1. tetragonal Al₅Cu₃Ru [#119], -1.2% uniaxial strain parallel to [100]: PBEsol+DMFT electronic heat capacity coefficient γ 12.078 mJ/(mol K²)
2. hexagonal B₆MoSc₂ [#191]: PBEsol+DMFT electronic heat capacity coefficient γ 3.618 mJ/(mol K²)
3. tetragonal AgCoTi₄ [#123], (110) face, 8.3 Å thick layer: PBEsol+DMFT electronic heat capacity coefficient γ 32.154 mJ/(mol K²)
4. trigonal S₂Te₂VW [#156]: PBEsol+DMFT electronic heat capacity coefficient γ 25.014 mJ/(mol K²)
5. orthorhombic B₂Nb [#59]: PBEsol+DMFT electronic heat capacity coefficient γ 4.398 mJ/(mol K²) [observed: B2Nb (P6/mmm): Sommerfeld coefficient 2.22 mJ/(mol K²) (roughly, below 10 K, by relaxation calorimetry, on a polycrystal)]
6. WCr2 [I4/mmm]: PBEsol+DMFT electronic heat capacity coefficient γ 5.328 mJ/(mol K²)
7. tetragonal MgNiP [#129], (100) face, 7.5 Å thick layer: PBEsol+DMFT electronic heat capacity coefficient γ 5.133 mJ/(mol K²)
8. orthorhombic As₂FeHf₄Zr₂ [#38], -3% uniaxial strain parallel to [010]: PBEsol+DMFT electronic heat capacity coefficient γ 24.732 mJ/(mol K²)
9. hexagonal HfMoSe₂Te₂ [#187]: PBEsol+DMFT electronic heat capacity coefficient γ 5.808 mJ/(mol K²)
10. tetragonal NNbZr [#129]: PBEsol+DMFT (remark: doubtful: differences from other cells or methods may come from unequal k-meshes, smearings or other settings) electronic heat capacity coefficient γ 4.449 mJ/(mol K²)
11. tetragonal Co₂Si₂Ta [#139], under biaxial strain of -1.2% in the (100) plane: PBEsol+DMFT electronic heat capacity coefficient γ 5.930 mJ/(mol K²)
12. orthorhombic Co₃IrNi [#44], under biaxial strain of +1% in the (010) plane: PBEsol+DMFT electronic heat capacity coefficient γ 55.55 mJ/(mol K²)
13. orthorhombic FeSb₂ [#58]: PBEsol+DMFT electronic heat capacity coefficient γ 8.661 mJ/(mol K²)
14. FeSnPb [Ima2], on the lattice of RuSnPb: PBEsol+DMFT electronic heat capacity coefficient γ 54.66 mJ/(mol K²)
15. hexagonal NiSbZr [#186], at the lattice parameters of TiNiSb: PBEsol+DMFT electronic heat capacity coefficient γ 3.564 mJ/(mol K²)
16. Cr3Rh5 [Amm2]: PBEsol+DMFT electronic heat capacity coefficient γ 58.592 mJ/(mol K²)
17. orthorhombic Ca₃CrN₃ [#63]: PBEsol+DMFT electronic heat capacity coefficient γ 22.631 mJ/(mol K²)
18. AgRu₂Y₄, (0001) slab, approximately 8 Å thick, indexed in the unit cell of the ordered structure: PBEsol+DMFT electronic heat capacity coefficient γ 8.484 mJ/(mol K²)
19. monoclinic Ir₂La₂Ni [#12]: PBEsol+DMFT electronic heat capacity coefficient γ 7.100 mJ/(mol K²)
20. orthorhombic CoH₃Sc [#63]: PBEsol+DMFT electronic heat capacity coefficient γ 4.575 mJ/(mol K²)
21. B19 IrMo [#51]: PBEsol+DMFT electronic heat capacity coefficient γ 3.460 mJ/(mol K²)
22. orthorhombic Ca₂CuGaRh [#44], at 2 gigapascals: PBEsol+DMFT electronic heat capacity coefficient γ 5.375 mJ/(mol K²)
23. cubic Co₄GaTi [#216], at the lattice parameters of LuCo₄Ga: PBEsol+DMFT electronic heat capacity coefficient γ 43.950 mJ/(mol K²)
24. cubic perovskite BaMoO₃: PBEsol+DMFT electronic heat capacity coefficient γ 8.460 mJ/(mol K²)
25. tetragonal CaPt₂Ti₂ [#139], at the lattice parameters of CaZr₂Pt₂: PBEsol+DMFT electronic heat capacity coefficient γ 9.450 mJ/(mol K²)
26. orthorhombic AsCaPd₂Si [#42]: PBEsol+DMFT electronic heat capacity coefficient γ 4.840 mJ/(mol K²)
27. Ni3Sn [Pmmn]: PBEsol+DMFT electronic heat capacity coefficient γ 7.616 mJ/(mol K²) [observed: Ni3Sn (P63/mmc): Sommerfeld coefficient 9 mJ/(mol K²) (from the heat capacity, on a polycrystal)]
28. tetragonal Co₂LiP₂ [#139]: PBEsol+DMFT electronic heat capacity coefficient γ 9.940 mJ/(mol K²)
29. Ta2CrCo [Fm-3m], on the lattice of Ta2CrRu: PBEsol+DMFT electronic heat capacity coefficient γ 24.508 mJ/(mol K²)
30. rhombohedral MgMoN₂ [#166], at the lattice parameters of MgTiN₂: PBEsol+DMFT electronic heat capacity coefficient γ 3.608 mJ/(mol K²)
31. CuS [P63mc]: PBEsol+DMFT electronic heat capacity coefficient γ 3.406 mJ/(mol K²)
32. rhombohedral Cl₆KMo [#148]: PBEsol+DMFT electronic heat capacity coefficient γ 64.192 mJ/(mol K²)